Computed values

Compound	Space group	System	experimental value	Functional	Cell volume per atom [Å³/atom]
LiFe(AsO₄)(OH)	P-1	-	volume 10.33 Å³/atom (120 K, diffraction)	r2SCAN+rVV10	10.2
BaAl4	I4/mmm	-	-	r²SCAN	23.7
Nd2TiO2N2	Cmce	no spin	-	r²SCAN	13.6
Cu₂ZnTcO₆	P1	-	-	r²SCAN	14.2
K₂LiAlCl₆	Fm-3m	-	-	r2SCAN+rVV10	22.6
Pd₅Sn₃	Cmcm	-	-	PBE	18.1
TlCu(BF₄)F₂	P2₁/m	-	-	r²SCAN	14.6
TlPaO₃	Pm-3m	-	-	r²SCAN	16.8
2H-tin disulfide	-	[1-100] axis strained uniaxially by -0.75%	-	SevenNet-l3i5+D3(BJ) (machine-learned potential)	22.5
CaCu₄In	F-43m	-	-	r²SCAN	15.5
Ga2AlN3	P3m1	-	-	MACE-MPA-0 (machine-learned potential)	11.3
BaCo₂O₄	I-4	-	-	r2SCAN+U	16.2
SnSi₃	P3m1	-1.6% (0001) biaxial strain	-	RPBE	23.8
PdTl₂H₄	I4/mmm	-	-	r2SCAN+rVV10	14.9
PbCu₂O₃	Cmme	-	-	r²SCAN	12.8
Bi₇Se₉Br₃	P3	-	-	r2SCAN+rVV10	30.9
K₂SrP₄O₁₂	I-4	-	volume 14.74 Å³/atom (296 K, diffraction)	r²SCAN	14.8
ScPtAl	P63/mmc	-	-	r²SCAN	17.1
K₂SrOsO₆	P2₁/c	-	-	PBE	16.1
β-lithium antimonide	-	-	volume 17.75 Å³/atom (diffraction)	PBEsol	17.1
L12 Ni3Ge	Pm-3m	at 8 GPa	-	PBE	11.1
CsCo₂In₉	P6/mmm	-	-	r²SCAN	24.0
Li₂AuIn	F-43m	-	volume 16.90 Å³/atom (diffraction)	LDA	15.9
molybdenum (Mo)	-	-	volume 15.59 Å³/atom (diffraction)	optB86b-vdW	15.5
γ-molybdenum monocarbide	-	[11-20] axis strained uniaxially by +0.75%	-	PET-OMat-S (machine-learned potential)	10.4
SrMg(CO3)2	R-3	-	-	r²SCAN	11.5
InGe₂Cl₆F	P-6m2	-	-	rev-vdW-DF2	26.5
CoO(OH)·H₂O	P1	spin polarisation off	-	r2SCAN+rVV10	6.9
D022 VNi₃	I4/mmm	-	volume 11.31 Å³/atom (diffraction)	PBEsol	10.8
Na₂BaSb₂	I4/mmm	-	-	r2SCAN+rVV10	32.4
Tc₄MnFeGe₂	P4/mmm	-	-	r²SCAN	13.5
Li₂TiS₃	C2/m	-	-	r2SCAN+D4	16.2